Computed values

Crystal & Space group & System & Functional & Remark & Result & experiment \\
\hline
YZr3 & Cmcm & - & r2SCAN & - & width of hyperbolic range 0.00 eV; mean interband ε2 from 800 to 2500 nm 42 & - \\
Cr1 F8 In2 Ti1 & P-1, no. 2 & - & r²SCAN+U+rVV10 & - & electron density of states mass 5.3 m_e; effective density of conduction states at 300 K 3.1e+20 per cm³; distance to the next conduction band of its spin 0.06 eV; hole mass 2.0 m_e; hole density of states mass 3.4 m_e; effective density of valence states at 300 K 1.5e+20 per cm³ & - \\
Ba3Nb6Si4O26 & P-62m & - & r2SCAN & - & electrons per atom (filled shells, Ba 5p) 5.9; band centre from the valence band top (filled shells, Ba 5p) -10.29 eV; electrons per atom (filled shells, Nb 4d) 2.5; band centre from the valence band top (filled shells, Nb 4d) -3.56 eV; electrons per atom (filled shells, Si 3p) 0.9; band centre from the valence band top (filled shells, Si 3p) -4.28 eV & - \\
CaHg$_{8}$ & I4/mmm, No. 139 & - & r2SCAN & - & density 12.02 g/cm³; energy above competing phases -4 meV/atom; cohesive energy 0.84 eV/atom; states at Fermi level 0.34 per eV per atom & - \\
C10H10Br8N2Sn & P-1 & - & r²SCAN+rVV10 & - & electron mass (at 12° from [10−1]) 1.1 m_e; electron mass (at 12° from the normal to the ac plane) 3.3 m_e; electron mass (at 12° from [101]) 9.1 m_e & - \\
chalcopyrite CuGaTe2 & I-42d & temperature: 300 & Boltzmann equation in the hybrid HSE06+D3 & - & mean lattice thermal conductivity at 300 K by the Boltzmann equation in HSE06 13.94 W/(m K); lattice thermal conductivity in its worst direction at 300 K by the Boltzmann equation in HSE06 13.63 W/(m K); ratio of the best direction's lattice thermal conductivity to the worst's at 300 K by the Boltzmann equation in HSE06 1.07; mean width of the phonons, as a share of their frequency, at 300 K by the Boltzmann equation in HSE06 1.03 %; share of the lattice thermal conductivity that is tunnelling between modes at 300 K by the Boltzmann equation in HSE06 1.01 % & thermal conductivity 7.4 W/(m K) (300 K) \\
ZnAlSbS & R3m & - & HSE06 & - & calculated least direct gap 0.66 eV & - \\
Fe$_{3}$GaO$_{6}$ & R3, No. 146 & - & r²SCAN+U & - & calculated band gap 2.4 eV & - \\
MnCo2Ni8 & C2/m & - & r2SCAN & - & largest atomic moment 3.51 μB; magnetisation 1.28 T; size of the spin polarisation at Fermi level 64 %; lead of parallel spins over the best other order 50 meV per magnetic atom & - \\
Ca$_{3}$In$_{2}$Si$_{3}$O$_{12}$ & Ia$\bar{3}$d, No. 230 & missing silicon atom (VSi) & r²SCAN with HSE06 band edges & further charges may be stable & transition level above valence band (+3/+2) 0.53 eV; transition level below conduction band (+3/+2) 5.13 eV; transition level above valence band (+2/+1) 1.69 eV; transition level below conduction band (+2/+1) 3.97 eV; transition level above valence band (+1/0) 2.31 eV; transition level below conduction band (+1/0) 3.35 eV & - \\
CaPd$_{4}$CuSn$_{2}$ & R$\bar{3}$m, No. 166 & - & r2SCAN & - & electrons per atom (filled shells, Pd 4d) 9.5; band centre from the Fermi level (filled shells, Pd 4d) -3.24 eV; electrons per atom (filled shells, Cu 3d) 9.8; band centre from the Fermi level (filled shells, Cu 3d) -2.45 eV; electrons per atom (filled shells, Sn 5s) 1.4; band centre from the Fermi level (filled shells, Sn 5s) -8.02 eV & - \\
CoC2O4·2H2O & C2/c & - & r²SCAN+U+rVV10 & - & nearest neighbours (H–O) 0.98 Å; nearest neighbours (C–O) 1.25 Å; nearest neighbours (Co–O) 2.08 Å & - \\
LuNiO3 & P21/c & - & r²SCAN+U & - & specific heat at 300 K 0.350 J/(g K) & - \\
MnPd$_{4}$PtAs & P4/mmm, No. 123 & - & r2SCAN & - & absorption of a small sphere in water (400 to 700 nm) 15 μm²/μm³; absorption of a small sphere in water (700 to 1350 nm) 4.0 μm²/μm³ & - \\
Fr2PdBr5 & P4/mmm & - & r²SCAN+rVV10 shifted to the HSE06 gap & - & electronic permittivity 12.9; birefringence at long wavelengths 3.491; birefringence at 589 nm 2.127; onset of direct absorption at 1 per μm 1.20 eV; calculated onset above band gap 0.13 eV & - \\
ilmenite-type TiSnO$_{3}$ & - & - & r²SCAN+SOC & - & undoped carriers of each sign (900 K) 1.2e+17 per cm³ & - \\